With r2SCAN, of the electrons alone, at long wavelengths, we obtain for trigonal BiSI (P3m1) a birefringence Δn of 0.738 and a refr. index of 2.891.
Calculations on monoclinic Hg$_2$Sn$_3$S$_8$ (C2/m) with r2SCAN, of the electrons alone, at long wavelengths yield a birefringence Δn of 0.436 and a refr. index of 2.779.
With r2SCAN, of the electrons alone, at long wavelengths, we obtain for triclinic K$_3$TcO$_2$(CN)$_4$ (P$\bar{1}$) a birefringence Δn of 0.097 and a refr. index of 1.592.
Calculations on BaAgP (P63/mmc) with r2SCAN, of the electrons alone, at long wavelengths yield a birefringence Δn of 0.699 and a refr. index of 3.282.
With r2SCAN, of the electrons alone, we obtain for 2H-WS2 (P63/mmc) a birefringence Δn of 1.311 and a refr. index of 3.264. As measured, it has a size of the birefringence of 1.31 (roughly, optically negative, for light of 1,550 nm, by spectroscopic ellipsometry, on exfoliated multilayer flakes) and a refractive index of 3.75 (at 1550 nm, in the basal plane, spectroscopic ellipsometry).
With r2SCAN, of the electrons alone, at long wavelengths, we obtain for Ba2O6PaSc (Fm-3m) a birefringence Δn of 0.000 and a refr. index of 2.080.
With r2SCAN, of the electrons alone, at long wavelengths, we obtain for rhombohedral Na$_2$BiCuBr$_6$ (R3) a birefringence Δn of 0.126 and a refr. index of 1.979.
With r2SCAN, of the electrons alone, we obtain for tetragonal SrAg$_2$I$_4$ (I422) a birefringence Δn of 0.147 and a refr. index of 2.166.
Calculations on KLi2F3 (P-62m) with r2SCAN, of the electrons alone, at long wavelengths yield a birefringence Δn of 0.019 and a refr. index of 1.322.
Calculations on monoclinic KI$_2$O$_5$F (Cm) with r2SCAN, of the electrons alone, at long wavelengths yield a birefringence Δn of 0.235 and a refr. index of 1.796.
Calculations on monoclinic TlVO$_3$ (Cm) with r2SCAN, of the electrons alone, at long wavelengths yield a birefringence Δn of 0.305 and a refr. index of 2.508.
Calculations on cubic Ba$_2$BeF$_6$ (Fm$\bar{3}$m) with HSE06, of the electrons alone, at long wavelengths yield a birefringence Δn of 0.000 and a refr. index of 1.550.
With r2SCAN, of the electrons alone, at long wavelengths, we obtain for brannerite-type ZnV$_2$O$_6$ (C2/m) a birefringence Δn of 0.312 and a refr. index of 2.371.
With r2SCAN, of the electrons alone, we obtain for orthorhombic TiTaO$_4$I (Pmm2) a birefringence Δn of 0.338 and a refr. index of 2.552.
Calculations on tetragonal NaLaOS (P4/nmm) with r2SCAN, of the electrons alone yield a birefringence Δn of 0.101 and a refr. index of 2.127.
Calculations on monoclinic RbCl$_5$ (Cm) with r2SCAN, of the electrons alone, at long wavelengths yield a birefringence Δn of 0.447 and a refr. index of 1.751.